Calculated properties

With r2SCAN+rVV10, we obtain for cubic Cs2Se3Sn2 [I213] an enthalpy of formation of -0.86 eV per atom. Calculations on trigonal Cd3Hg5Se4 [P3m1] with r2SCAN+rVV10, from the optical spectrum yield an ωp,intra of 2.19 eV. With DFT-PBEsol, we obtain for tetragonal AsCCsSc2 [P4mm] a cell volume per atom of 28.8 Å³/atom. Calculations on trigonal GaO6SbTh [P312] with BEEF-vdW yield a density of 7.13 g/cm³. Calculations on MgTa2S4 [Imm2] with DFT-r2SCAN yield a cell volume per atom of 18.3 Å³/atom. With a learned potential, quasi-harmonic to first order, on a structure that the potential relaxed and DFT didn't, we obtain for orthorhombic Ni2P7Si5 [Imm2] an αL (directional avg., 300 K, ML potential) of 3.7 ppm/°C, a MLIP-predicted mean CLTE, 300 K to 1000 K of 4.9 ppm/°C, a Grüneisen γ (300 K, ML potential) of 0.64, an αV KT (300 K, ML potential) of 1.26 MPa/K, an αa(300 K) from a machine-learned interatomic potential of 1.7 ppm/°C and a coefficient of thermal expansion in the b direction at 300 K calculated with a machine learning interatomic potential of 4.1 ppm/°C. With DFT-PBEsol, we obtain for trigonal Ba3Cd2Zn [P-3m1] an enthalpy of formation of -0.25 eV per atom. Calculations on orthorhombic K2NaSb [Cmcm] with DFT-HSE06 yield a theoretical electronic band gap of 0.83 eV. Calculations on trigonal Au3CsS2 [P-3m1] with DFT (LDA) (remark: doubtful: it includes the strain energy of another functional's geometry) yield an enthalpy of formation of -0.34 eV per atom. Calculations on monoclinic Gd2Os7Ta11 [P2/m] with DFT-r2SCAN yield a largest site-resolved magnetic moment of 7.05 Bohr magnetons, a magnetization of 0.47 T, a modulus of the electron spin polarization P(EF) of 3 % and an energy by which FM order is favored over the best competing order of 0.0 meV per magnetic atom. Calculations on tetragonal CuH2Ti2 [I4/mmm] with PBEsol+DMFT at 600 K with a fixed double counting, paramagnetic yield a DMFT mass renormalization of 1.2, an electronic specific heat coefficient γ per formula unit from dynamical mean-field theory of 12.2 mJ/(mol K²), a largest unscreened (instantaneous) local moment along one axis within DMFT of 1.67 Bohr magnetons and a largest long-lived local moment along one axis in paramagnetic DMFT of 0.2 Bohr magnetons. With DFT-r2SCAN, we obtain for orthorhombic F4InK [Cmc21] a theoretical direct gap Eg^dir of 5.16 eV. In experiments on unstrained SiO2 (P3221), the volume is 12.56 Å³/atom (diffraction). With BKS (force field), we obtain for alpha-quartz SiO2 [P3121] (+1.2% uniaxial strain along [0001]) a cell volume per atom of 12.8 Å³/atom. With r2SCAN+U, we obtain for monoclinic CoF5Li3 [P21/c] an enthalpy of formation of -2.86 eV per atom. Calculations on tetragonal AlO6SbSr2 [I4/mmm] with DFT-r2SCAN yield a cell volume per atom of 11.8 Å³/atom. Calculations on orthorhombic Si4TiZr [F222] with optB88-vdW yield a near-Fermi-level density of states (DOS, window half-width ≈ 0.2 eV) of 0.364 states/eV per atom.